- Pt (fcc, Fm-3m, 4 atoms per cell, 293 K): cell volume (lab-measured) 60 Å³
- ZrC (Fm-3m, Z = 4, 298 K, diffraction): cell volume (lab-measured) 104 Å³
- LiFeAs (tetragonal, P4/nmm, 6 atoms per cell, powder X-ray diffraction): cell volume (lab-measured) 90 Å³
- RbAu (Pm-3m, 2 atoms per cell, 293 K, diffraction): cell volume (lab-measured) 69 Å³
- CaCrSi4O10 (P4/ncc, 64 atoms per cell, diffraction): cell volume (lab-measured) 823 Å³
- HoB2C2 (P4/mbm, Z = 2, diffraction): cell volume (lab-measured) 101 Å³
- Fe3Al2Si3O12 (almandite (garnet), Ia-3d, Z = 8, 296 K, X-ray diffraction): cell volume (lab-measured) 1530 Å³
- Be13U (D2_3, Fm-3c, 112 atoms per cell): cell volume (lab-measured) 1080 Å³
- VAg2P2O8 (P21/c, 52 atoms per cell, diffraction): cell volume (lab-measured) 655 Å³
- TlYbS2 (trigonal alpha-NaFeO2 type, R-3m, hexagonal axes, 12 atoms per cell, powder diffraction): cell volume (lab-measured) 301 Å³
- K3FeO2 (P41212, 24 atoms per cell, diffraction): cell volume (lab-measured) 513 Å³
- MoOPO4 (tetragonal, P4/n, Z = 2, single crystal, single-crystal x-ray diffraction): cell volume (lab-measured) 166 Å³